crystal & space group & case & functional & remark & result & observed \\
\hline
Zr$_{5}$Ru & C2/m, No. 12 & - & HSE12s & - & electronic DOS in a window of about ±0.4 eV centered on the Fermi energy 0.886 states/eV per atom & - \\
AuZr$_{2}$O$_{2}$ & I4/mmm, No. 139 & - & r²SCAN & - & unsigned quadrupole coupling constant (QCC) of O 0.420 MHz; maximum oxygen nuclear quadrupole resonance (NQR) frequency 0.126 MHz & - \\
SrTa$_{4}$O$_{11}$ & P6$_{3}$22, No. 182 & Si atom occupying an O lattice site (Si$_{\mathrm{O}}$) (site 3 of 3), 1 in 22 & r²SCAN & - & substitution energy E$_{sub}$ 8.47 eV & - \\
hexagonal FeGe & P6/mmm & -3% uniaxial strain along [0001] & r²SCAN & - & average volume per atom 14.4 Å3/atom & unstrained FeGe (P213): volume 12.89 Å³/atom (diffraction) \\
ScHfZn$_{2}$ & Fm-3m, No. 225 & (110) slab, 6.9 Å film & HISS & doubtful: it includes the strain energy of another functional's geometry & surface formation energy 1.69 J m-2 & - \\
Mg2(BO3)F & Pnma & - & r²SCAN & - & shear modulus μ 64.6 GPa; elastic modulus (E) 167 GPa; transverse contraction ratio 0.29; ρ 3.09 g/cm³; bulk modulus −V(∂P/∂V) 130 GPa; universal anisotropy index A^U 0.95 & - \\
AgAl$_{3}$As$_{2}$Se$_{2}$ & P-4m2, No. 115 & F atom occupying a Se lattice site (F$_{\mathrm{Se}}$), in the growth that favours it most & r2SCAN with HSE06 band edges & - & formation energy at the VBM for charge state +1 1.10 eV; formation energy at the VBM for charge state -1 2.92 eV & - \\
SrGa$_{2}$Se$_{4}$ & Cccm, No. 66 & - & r2SCAN and r2SCAN+rVV10 & - & frequency of the highest polar LO mode 282 1/cm & - \\
Ti$_{2}$Co$_{2}$Ag & Immm, No. 71 & - & PET-OMat-S (machine-learned potential) & - & lowest Γ-point phonon frequency excluding acoustic modes (imaginary reported as negative) 83.48 1/cm & - \\
KBaMo$_{6}$Te$_{6}$ & P-6, No. 174 & - & r2SCAN+SOC & - & heat of formation -0.66 eV/atom & - \\
Mg$_{2}$SeS & R-3m, No. 166 & - & r²SCAN & - & ⟨ε$_{static}$⟩ 16.3; mean polar optical phonon energy 44 meV; mean phonon frequency 24 meV & - \\
Zr(Te$_{1-x}$Se$_{x}$)$_{2}$ (x = 0.7595) & P-3m1, No. 164 & chemically disordered alloy & HSE06 & - & lowest direct bandgap E$_{g}$^dir at the computed k-points 1.47 eV & - \\
K$_{3}$Al$_{4}$(PO$_{4}$)$_{2}$F$_{9}$ & P2$_{1}$/m, No. 11 & - & r2SCAN + spin-orbit coupling & - & spin-orbit-induced spin splitting in the valence band 0.00 meV; coefficient α of the SOC-induced valence-band spin splitting 0.00 eV Å; conduction-electron spin splitting 0.00 meV; spin-splitting parameter α of the conduction band 0.00 eV Å & - \\
P63/mmc C(0001) on R-3c InF3(01-12), fit 2 & - & - & r2SCAN+rVV10 & - & shortest interfacial contact distance 2.79 Å; interface dipole potential step ΔV -0.583 eV & - \\
Ca2Mg3Si4 & C2/m & - & r²SCAN & - & mean Bader atomic volume of calcium 15.2 Å³; mean Bader atomic volume of magnesium 7.0 Å³; mean Bader atomic volume of silicon 35.3 Å³ & - \\
ScB$_{3}$S$_{6}$ & P2$_{1}$/c, No. 14 & - & r2SCAN+rVV10 & - & average volume per atom 19.2 Å3/atom & - \\
TiCrNi6 & P-6m2 & - & r²SCAN & - & elastic modulus c$_{11}$ 337 GPa; elastic modulus c$_{12}$ 150 GPa; elastic modulus c$_{13}$ 121 GPa; elastic modulus c$_{33}$ 381 GPa; elastic modulus c$_{44}$ 66.5 GPa & - \\
V$_{2}$RhPt & P4/mmm, No. 123 & - & r²SCAN & metallic, and in good metals electrons carry most of the heat & Pugh's ductility index (B/G) 1.90; v$_{l}$ 5.63 km s⁻¹; shear wave velocity 3.13 km s⁻¹; average speed of sound 3.49 km s⁻¹; Debye temperature θ$_{D}$ 432 K; theoretical minimum κ$_{L}$ 1.1 W m⁻¹ K⁻¹ & - \\
Zr$_{3}$Zn$_{3}$Ga & Imm2, No. 44 & - & r²SCAN & - & Zr 4d partial density of states at the Fermi level per eV per Zr atom 1.18; Zn 3d partial density of states at the Fermi level per eV per Zn atom 0.022; Ga 4s partial density of states at the Fermi level per eV per Ga atom 0.013; Ga 4p partial density of states at the Fermi level per eV per Ga atom 0.20 & - \\
ScPo & P63/mmc & - & PBEsol+SOC & doubtful & mean magnitude of the group velocity on the Fermi surface 2.776 10⁵ m/s & - \\
TaRh$_{2}$Zn & I4/mmm, No. 139 & - & r²SCAN & - & distance between the nearest rhodium and zinc atoms 2.67 Å; distance between the nearest tantalum and rhodium atoms 2.67 Å & - \\
NiCo$_{2}$Ge$_{2}$ & P-6m2, No. 187 & - & MACE-MPA-0 (machine-learned potential) & not the ground state & lowest Γ-point phonon frequency excluding acoustic modes (imaginary reported as negative) 69.71 1/cm & - \\
cubic ZnS (100)/Cu$_{3}$VS$_{4}$ (100) interface, fit 2 & - & - & r2SCAN+rVV10 & - & shortest interfacial contact distance 2.25 Å & - \\
Ga$_{3}$AlP$_{2}$As$_{2}$ & P-4m2, No. 115 & Ge atom occupying an As lattice site (Ge$_{\mathrm{As}}$), 1 in 8 & r²SCAN & - & computed largest gap near E$_{F}$ 1.280 eV; computed energy gap between occupied and unoccupied states 0.000 eV & - \\